| crystal | symmetry | case | measured | method | remark | result |
|---|---|---|---|---|---|---|
| Ge2H8N2 | P21/c | - | - | HSE06+BSE | - | E$_{B}$ of the lowest-lying direct exciton 0.870 eV; spectral position of the lowest-energy bright exciton 3.326 eV; real part of the complex refractive index at 589 nm with excitonic effects 1.969 |
| Si/Si0.9375Ge0.0625 on Si(110) | - | - | - | HSE06 + spin-orbit coupling | - | ΔE$_{c}$ (Si$_{0.9375}$Ge$_{0.0625}$ relative to Si) 0.0144 eV; ΔE$_{v}$ (Si relative to Si$_{0.9375}$Ge$_{0.0625}$) -0.0694 eV; computed band gap E$_{g}$ of Si 1.12 eV; computed band gap E$_{g}$ of Si$_{0.9375}$Ge$_{0.0625}$ 1.07 eV |
| LaRh2SnP | P4/nmm | - | - | r2SCAN | metallic, and in good metals electrons carry most of the heat | ratio of bulk modulus to shear modulus 2.34; P-wave velocity V$_{P}$ 4.89 km s⁻¹; shear sound velocity 2.55 km s⁻¹; mean acoustic wave velocity 2.86 km s⁻¹; Debye characteristic temperature 315 K; amorphous limit of the lattice thermal conductivity 0.76 W m⁻¹ K⁻¹ |
| ZnMoPoO$_{6}$ | P2$_{1}$2$_{1}$2 | - | - | HSE06 | - | computed direct band gap 4.20 eV; computed E$_{gap}$ with SO coupling 3.91 eV; computed min. direct gap (incl. SOC) 4.05 eV |
| orthorhombic InVO$_{4}$(011) grown on rhombohedral RbDyO$_{2}$(0001) | - | - | - | r²SCAN+rVV10 | - | work of separation (WoS) 0.41 J/m²; minimum interfacial distance 2.85 Å; dipole-induced potential shift at the interface 4.01 eV |
| Sc$_{0.1}$In$_{0.9}$NbO$_{4}$ | P2/c | randomly substituted solid solution | - | r2SCAN | - | mixing energy 0.9 meV/atom; interaction parameter Ω 0.061 eV per shared site; density ρ 6.08 g/cm3; volume expansion relative to Vegard's rule 0.0 % |
| Pd$_{3}$PtTe$_{8}$ | C2/m | - | - | r²SCAN+rVV10 | - | depth of the monolayer conduction band minimum below the vacuum level 4.52 eV; monolayer thickness between outermost atomic centers 2.81 Å; layer strain upon isolation from the bulk -2.2 %; centre-to-centre layer separation in the crystal 5.19 Å; shortest interatomic distance between layers 3.35 Å |
| cubic PbF$_{2}$(110)/cubic Cu$_{2}$O(110) heterointerface | - | - | - | r²SCAN+rVV10 with HSE06 band edges | - | ΔE$_{v}$ (PbF$_{2}$ relative to Cu$_{2}$O) -2.44 eV; ΔE$_{c}$ (PbF$_{2}$ relative to Cu$_{2}$O) 1.03 eV |
| ThNbN$_{3}$ | Cmcm | - | - | r2SCAN | - | 44 component of the elastic stiffness tensor in Voigt notation 34.0 GPa; 55 component of the elastic stiffness tensor in Voigt notation 81.7 GPa; 66 component of the elastic stiffness tensor in Voigt notation 89.4 GPa |
| C$_{22}$H$_{36}$CdN$_{6}$O$_{10}$S$_{4}$ | P$\bar{1}$ | - | - | r²SCAN+rVV10 | - | average electron effective mass 5.30 m0 |
| KCeSiS$_{4}$ | P2$_{1}$ | - | - | r²SCAN+rVV10 | - | 44 component of the elastic stiffness tensor in Voigt notation 11.2 GPa; 55 component of the elastic stiffness tensor in Voigt notation 15.3 GPa; 66 component of the elastic stiffness tensor in Voigt notation 14.8 GPa; 15 component of the elastic stiffness tensor in Voigt notation -10.7 GPa; 25 component of the elastic stiffness tensor in Voigt notation 0.9 GPa; 35 component of the elastic stiffness tensor in Voigt notation 0.3 GPa |
| Ba$_{2}$HoUO$_{6}$ | I4/m | - | - | r²SCAN+U shifted to the HSE06 gap | - | long-wavelength index of refraction 1.98; high-frequency dielectric constant ε$_{∞}$ 3.93; refractive index at a wavelength of 589 nm 2.02; long-wavelength birefringence 0.022; birefringence at 589 nm 0.024; Abbe number (ν$_{d}$) 38 |
| Y$_{3}$Ru$_{4}$Ge$_{13}$ | Pm$\bar{3}$n | - | Debye temperature 223 K (cubic Pm3n, single crystal, calorimetric) | r2SCAN | metallic, and in good metals electrons carry most of the heat | ratio of bulk modulus to shear modulus 1.92; P-wave velocity V$_{P}$ 5.25 km s⁻¹; shear sound velocity 2.91 km s⁻¹; mean acoustic wave velocity 3.24 km s⁻¹; Debye characteristic temperature 367 K; amorphous limit of the lattice thermal conductivity 0.89 W m⁻¹ K⁻¹ |
| SrCr$_{2}$C$_{2}$ | I4/mmm | +1% biaxial strain in the (001) plane, other dimensions held | - | HSE06 | - | wavenumber of the lowest-lying optical phonon at the Brillouin zone centre (negative if imaginary) 69.50 cm^-1 |
| SrY$_{2}$Sn$_{2}$ | P4/mbm | - | - | r2SCAN | - | average Bader volume of Y 23.8 Å³; average Bader volume of Sr 21.3 Å³; average Bader volume of Sn 42.3 Å³ |
| Hf$_{2}$Nb$_{2}$TiC$_{5}$ | R3m | W at the Ti position, 1 in 4 | - | PBEsol | - | substitutional energy 1.45 eV |
| HgZn$_{2}$S$_{3}$ | Fdd2 | - | - | HSE06 | - | computed band gap E$_{g}$ 2.15 eV |
| Nd2Sn2O7 | Fd-3m | - | formation enthalpy -3061 kJ/mol (drop solution calorimetry with the oxides' enthalpies) | r2SCAN | - | ΔH$_{f}$ -2.79 eV/atom |
| SrHf$_{2}$Ta$_{4}$N$_{10}$ | Amm2 | - | - | r2SCAN | - | density ρ 9.78 g/cm3; signed distance to the hull of all other phases (positive above) 96 meV/atom; cohesive energy E$_{c}$ 6.91 eV/atom |
| TiTaWRu | P4mm | - | - | r2SCAN | - | unscreened plasma energy of the conduction electrons 5.56 eV; minimum unscreened plasma energy over polarizations 4.98 eV; lowest volume plasmon energy E$_{p}$ 16.13 eV; solar absorptance α$_{s}$ (opaque) 39 %; luminous transmittance of a 10 nm thick film 17 %; spectral width of the indefinite-permittivity range 0.00 eV |
| ordered Hg$_{0.25}$Cd$_{0.75}$Te | P$\bar{4}$3m | Li at the Hg position, in the growth that favours it most | - | r²SCAN+rVV10 with HSE06 band edges | - | charge-state +1 formation energy (E$_{F}$ at the VB maximum) 1.44 eV; charge-state 0 formation energy (E$_{F}$ at the VB maximum) 0.80 eV; charge-state -1 formation energy (E$_{F}$ at the VB maximum) 0.84 eV |
| Tl3Re2OBr10 | I4/mmm | - | - | r²SCAN+rVV10 | - | valence-band separation E$_{v1}$ − E$_{v2}$ within the VBM spin channel 0.14 eV |
| Ba$_{3}$Ni | Cmcm | - | - | r²SCAN+rVV10 | - | computed band gap E$_{g}$ 0.00 eV |
| D023 HfAl3 | I4/mmm | (112) surface | - | r2SCAN | - | surface energy γ 1.68 J/m² |
| CdZnOS | Pca2$_{1}$ | - | - | r2SCAN | - | bulk modulus B$_{0}$ 89 GPa |
| HfPd$_{6}$Au | P4/mmm | - | - | r2SCAN | - | DOS at E$_{F}$ with SOC 0.57 per eV per atom |
| BaSr$_{2}$MgSi$_{2}$O$_{8}$ | P$\bar{3}$m1 | Co at the Mg position | - | r²SCAN with HSE06 band edges | further charges may be stable | zero-phonon transition energy for hole capture by the q = -1 defect 4.58 eV; relaxation energy E$_{rel}$ (hole capture, initial charge -1) 1.15 eV; mean energy of the phonons coupled to hole capture by a centre of charge -1 67 meV; Huang–Rhys factor S (lower bound, hole capture, q = -1) 17.1; classical activation barrier to radiationless hole capture at a centre of charge -1 2.56 eV; photoluminescence peak energy for radiative recombination of a valence-band hole with the defect in charge state -1 3.43 eV |
| RhPtGe$_{4}$ | C2/c | - | - | r2SCAN | - | unscreened plasma energy of the conduction electrons 3.82 eV; minimum unscreened plasma energy over polarizations 3.55 eV; lowest volume plasmon energy E$_{p}$ 18.66 eV; solar absorptance α$_{s}$ (opaque) 44 %; luminous transmittance of a 10 nm thick film 19 %; spectral width of the indefinite-permittivity range 0.00 eV |
| Ti3NiPt2GaAl2 | Amm2 | - | - | r2SCAN | - | Curie–Weiss θ 84 K |
| Zr$_{2}$Hf$_{2}$CoIrSi$_{4}$ | C222 | - | - | PBEsol | - | ΔH$_{f}$ -0.61 eV/atom |
| ordered Ga$_{0.875}$Al$_{0.125}$As | Cmm2 | Si at the As position (site 1 of 4), 1 in 16 | - | r2SCAN | doubtful | substitutional energy 1.54 eV |
| KCrHfS$_{4}$ | P2/m | - | - | r2SCAN | - | size of the Cr NMR quadrupolar coupling C$_{Q}$ 4.53 MHz; highest nuclear quadrupole resonance frequency of chromium 2.48 MHz; Hf-site V$_{zz}$ -3.54 ×10²¹ V/m²; EFG asymmetry (Hf) 0.46; size of the Hf NMR quadrupolar coupling C$_{Q}$ 288 MHz; highest nuclear quadrupole resonance frequency of hafnium 60.5 MHz |